Calculated properties

| Formula | Symmetry | Case | Theory | Calculated band gap [eV] | lab value |
|---|---|---|---|---|---|
| Os-Al compound Os4Al | I4/m | - | GGA-PBEsol | 0.00 | - |
| chromium boride (CrB4) | Immm | uniaxial [100] strain of +0.8% | HSE | 0.00 | - |
| 1T-CrSe2 | - | - | AM05+SOC | 0.00 | CrSe2 (1H (trigonal prismatic) monolayer, P63/mmc): band gap = 0.75 eV (monolayer, film, nanostructure, scanning tunneling spectroscopy) |
| stannite Cu2CdSnSe4 | I-42m | - | HSE06, corrected for spin-orbit coupling | 0.62 | band gap = 0.89 eV (tetragonal) |
| Ni3AsP | P21/c | - | HSE | 0.00 | - |
| Ba-Ir-Ni-Cu compound BaIrNiCu | R3m | +0.8% equibiaxial strain in (0001) | LDA | 0.00 | - |
| ordered Cs0.5K0.5Na0.25Li0.75Te | Fmm2 | - | HISS | 3.18 | - |
| calcium magnesium selenide (Ca3MgSe4) | Pm-3m | - | r²SCANh | 2.35 | - |
| cadmium chromium fluoride (CdCrF6) | R-3 | - | HSE | 3.24 | - |
| CaZnSi2N4 | I-4 | - | HSE | 4.03 | - |
| Li2InBS4 | Pc | - | HSE | 4.01 | - |
| ZrSeS | P3m1 | - | r²SCANh | 1.51 | ZrSeS (P-3m1): band gap = 1.46 eV (single crystal, n-type, approximate) |
| barium scandium oxide (Ba2Sc2O5) | C2/c | - | HSE | 4.74 | - |
| TiV2O6 | C2/m | - | r²SCAN+U | 0.88 | - |
| cesium lanthanum oxide (CsLaO2) | P63/mmc | - | HSE | 4.28 | - |
| epsilon-HfH2 | I4/mmm | - | HSE | 0.00 | - |
| thallium silver sulfide (TlAgS) | P4/nmm | - | WC | 0.34 | - |
| Co-Sn compound CoSn2 | Fm-3m | -1% equibiaxial strain in (001) | optB88-vdW | 0.00 | - |
| SnRuSbO6 | P42nm | - | HSE | 1.60 | - |
| Pt5Au | P4/mmm | +2.4% biaxial strain in the (001) plane | HSE12 | 0.00 | - |
| strontium palladium silicide (Sr2Pd5Si3) | Ibam | - | r²SCAN | 0.00 | - |
| RbLa(NH2)4 | C2/c | - | HSE | 3.85 | - |
| Nb-Ga-Al compound NbGa2Al | I-4m2 | - | HSE | 0.00 | - |
| tetragonal SrZrO3 | I4/mcm | under 6 GPa | HSE | 5.38 | - |